Computed values

rock-salt SnAs [Fm-3m] | r2SCAN with the coupling to phonons | γ (r2SCAN): 2.26 mJ/(mol K²); vs observed: Sommerfeld coefficient 2.66 mJ/(mol K²) (from 0.4 to 6 K, by thermal relaxation calorimetry, on a crystal)